Within DFT-r2SCAN, AgAlCr<sub>4</sub>S<sub>8</sub> (F-43m) is found to have a lattice vibrational free energy at 50 K of 47 meV/atom, a lattice vibrational free energy at 100 K of 45 meV/atom, a lattice vibrational free energy at 200 K of 33 meV/atom, a lattice vibrational free energy at 298 K of 12 meV/atom, a lattice vibrational free energy at 600 K of -92 meV/atom and a lattice vibrational free energy at 1000 K of -288 meV/atom.
Within DFT-HSE06, YbCmO<sub>4</sub> (R-3m) is found to have a theoretical E<sub>g</sub> (one spin channel) of 5.45 eV.
the cubic ZrN (100)/cubic PbSe (100) interface was studied in r2SCAN+rVV10, where its shortest nearest-neighbour distance across the interface equals 2.85 Å.
Within r2SCAN+rVV10, La6S5 (C2/m) is found to have a product of resistivity and electron mean free path along the least favourable axis of 36.8 ×10⁻¹⁶ Ω m².
Within MACE-MPA-0 (machine-learned potential), MoSi<sub>5</sub>C<sub>6</sub> (P3m1) is found to have a modulus of rigidity (Hill average) of 129.2 GPa, a Young's modulus E in the Hill approximation of 319.3 GPa, a stiffness matrix element C11 of 390.9 GPa, a stiffness matrix element C12 of 110.3 GPa, a stiffness matrix element C13 of 94.49 GPa and a stiffness matrix element C33 of 431.4 GPa.
Within DFT-r2SCAN, Hf<sub>2</sub>NbRu<sub>5</sub>B<sub>2</sub> (P4/mbm) is found to have an elastic constant C<sub>11</sub> of 442 GPa, an elastic constant C<sub>12</sub> of 200 GPa, an elastic constant C<sub>13</sub> of 151 GPa, an elastic constant C<sub>33</sub> of 505 GPa, an elastic constant C<sub>44</sub> of 126 GPa and an elastic constant C<sub>66</sub> of 158 GPa.
Within DFT-HSE06, the S(2p3/2) photoemission peak of ordered W<sub>0.75</sub>Mo<sub>0.25</sub>S<sub>2</sub> (P-6m2) is found to have a core-level binding energy referenced to the VBM of 161.70 eV.
KAlP<sub>4</sub>O<sub>12</sub> (C2/m) was studied in DFT-r2SCAN, where its mean K on-site force constant equals 30 N/m, its mean Al on-site force constant equals 317 N/m, its mean P on-site force constant equals 1061 N/m and its mean O on-site force constant equals 410 N/m.
Within r2SCAN+rVV10, InGaO<sub>x</sub> glass (In:Ga = 80:20) (remark: a learned potential made the glass) is found to have a mass density (ρ) of 6.621 g/cm³, a Young's modulus of 106.297 GPa, an average coordination number of the cations of 5.450, an average bond length of 2.117 Å and an energy of formation from the elements of -1.825 eV per atom.
Within DFT-r2SCAN, Ca2ZnGe (Fm-3m) (on the lattice of Ca2ZnSn) is found to have a polycrystalline longitudinal elastic wave velocity v<sub>l</sub> of 4.258 km/s, a S-wave velocity of the polycrystalline material of 2.756 km/s and an elastic Debye temperature θ<sub>D</sub> of 301.6 K.
SrSnP (P4/nmm) was studied in r2SCAN+rVV10, where its incompressibility equals 47 GPa.
Within r2SCAN+rVV10, CaLaN (P3m1) is found to have a cohesive energy of 4.70 eV per atom and a calculated density of 3.75 g/cm³.
Rb4Au2BiSb (Amm2) was studied in r2SCAN+rVV10, where its incompressibility equals 18 GPa.
Al<sub>2</sub>SeS<sub>2</sub> (I4<sub>1</sub>md) (600 K) was studied in r2SCAN+rVV10, where its lattice thermal conductivity κ<sub>L</sub> in the a direction equals 2.5 W/m-K, its b-axis lattice thermal conductivity equals 2.5 W/m-K and its LTC along the c-axis equals 2.4 W/m-K.
La<sub>2</sub>(CN<sub>2</sub>)NBr (Cmmm) was studied in r2SCAN shifted to the HSE06 gap, where its static index of refraction (electronic only) equals 2.20, its high-frequency dielectric constant equals 4.82, its refractive index at 589 nm equals 2.28, its long-wavelength refractive-index anisotropy equals 0.120, its double refraction for 589 nm light equals 0.126 and its Abbe coefficient equals 19.
τ-boride Hf<sub>2</sub>Co<sub>21</sub>B<sub>6</sub> was studied in r2SCAN + spin-orbit coupling, where its Hf orbital magnetic moment (spin quantization axis along a) equals -0.015 μB.
Within r2SCAN+rVV10, Ge<sub>2</sub>SiP<sub>4</sub> (Pnma) is found to have a theoretical minimum direct energy gap of 0.69 eV.
NbW<sub>2</sub>MoS<sub>8</sub> (Pmm2) was studied in r2SCAN+rVV10, where its modulus of rigidity (G) equals 38.1 GPa, its Young's modulus equals 94.1 GPa, its ν equals 0.24, its calculated density equals 6.12 g/cm³, its bulk modulus B equals 43.9 GPa and its universal anisotropy index (5G_V/G<sub>R</sub> + K<sub>V</sub>/K<sub>R</sub> − 6) equals 6.3.
Li<sub>2</sub>MnCl<sub>4</sub> (I-42m) (magnetic moments in a 120° spiral) was studied in DFT-PBEsol, where its highest spin moment of any atom equals 4.332 μB and its E − E(FM start) equals -1.272 meV per Mn atom.
Within N12-SX, CsTlZn<sub>2</sub>Sb<sub>2</sub> (P-3m1) is found to have a theoretical band gap of 0.47 eV.
RbGdMnO<sub>3</sub> (Cmcm) was studied in DFT-HSE06, where its theoretical band gap equals 2.73 eV.
Within r2SCAN+rVV10, C<sub>24</sub>H<sub>16</sub>Cu<sub>4</sub>N<sub>30</sub> (P-1) is found to have a slope of E<sub>g</sub> versus pressure of 107 meV/GPa, a theoretical change in band gap per unit volumetric strain of -1.25 eV, a logarithmic volume derivative of the magnetic moment of 0.05 and a bulk modulus B of 11.7 GPa.
Experimentally, TmPt3 (Pm-3m) has a = 4.04 Å (diffraction). Within MS2, TmPt<sub>3</sub> (Pm-3m) is found to have an a-axis length of 4.021 Å.
Within DFT-r2SCAN, SrNb2V2O11 (Cm) is found to have a % change in a per 1% change in cell volume of 0.32, a Δb/b (%) per 1% ΔV/V of 0.18 and a Δc/c<sub>0</sub> in percent at a ΔV/V<sub>0</sub> of 1% of 0.52.
Within DFT-r2SCAN, Yb2Cd(BO3)2 (C2/m) is found to have an interband part of Im ε(ω) at a photon energy of 0.5 eV of 8.1, an interband part of Im ε(ω) at a photon energy of 0.75 eV of 2.4, an interband part of Im ε(ω) at a photon energy of 1 eV of 1.4, an interband part of Im ε(ω) at a photon energy of 1.25 eV of 2.1, an interband part of Im ε(ω) at a photon energy of 1.5 eV of 2.8 and an interband part of Im ε(ω) at a photon energy of 2 eV of 1.1.
Within DFT-r2SCAN, YAu<sub>8</sub>Al<sub>4</sub> (I4/mmm) is found to have an interband part of Im ε(ω) at a photon energy of 0.5 eV of 105, an interband part of Im ε(ω) at a photon energy of 0.75 eV of 54, an interband part of Im ε(ω) at a photon energy of 1 eV of 53, an interband part of Im ε(ω) at a photon energy of 1.25 eV of 34, an interband part of Im ε(ω) at a photon energy of 1.5 eV of 25 and an interband part of Im ε(ω) at a photon energy of 2 eV of 18.
Y<sub>4</sub>RuSe<sub>2</sub> (Cmcm) was studied in r2SCAN+rVV10, where its L* value equals 69, its CIELAB a* equals 1, its b* equals 5 and its C* equals 5.
SnIrTe (P2<sub>1</sub>) was studied in DFT-r2SCAN, where its conduction-band effective mass equals 1.30 m₀.
Within DFT-r2SCAN, Sr<sub>2</sub>Zn<sub>6</sub>Sn<sub>3</sub> (P-62m) is found to have a small-sphere absorption in water over the 400–700 nm range of 9.2 μm²/μm³ and a small-sphere absorption in water over the 700–1350 nm range of 3.6 μm²/μm³.
Within DFT-r2SCAN, RbCaH<sub>2</sub>F (P4/mmm) is found to have an E<sub>f</sub> of -1.57 eV per atom.
Within DFT-PBEsol, LaCo<sub>2</sub> (Fd-3m) (magnetic moments reversed on every other (001) plane) is found to have a V/N of 15.1 A^3/atom.
indium monotelluride (P6<sub>3</sub>/mmc) was studied in r2SCAN+rVV10, where its average QTAIM atomic volume of In equals 27.6 Å^3 and its average QTAIM atomic volume of Te equals 44.2 Å^3.